First-principles data

| Formula | Space group | experiment | Method | Bulk elastic modulus [GPa] |
|---|---|---|---|---|
| Ba2GeAs2 | P21/c, monoclinic | - | r²SCAN+rVV10 | 39 |
| Ca2NH | Fd-3m, cubic | - | PBEsol | 59 |
| Ir4RuMn | Pmmm, orthorhombic | - | r2SCAN | 307 |
| HfZnGaAl | Pmmm | - | r2SCAN | 118 |
| half-Heusler SnNiTi | - | bulk modulus 124.9 GPa | OFR2 | 142 |
| TeS2 | R-3m | - | r²SCAN+rVV10 | 32 |
| TaNb2W8 | C2/m | - | r2SCAN | 280 |
| ZrRh | Pnma | - | r2SCAN | 167 |
| InPd8Fe2 | C2/m, monoclinic | - | r2SCAN | 169 |
| In3Au2AgY2Ca | Amm2, orthorhombic | - | r2SCAN | 77 |
| Sn2Ir3Sr | P6/mmm, hexagonal | - | r2SCAN | 146 |
| SnAlZr6C2 | Fm-3m, cubic | - | PBEsol | 146 |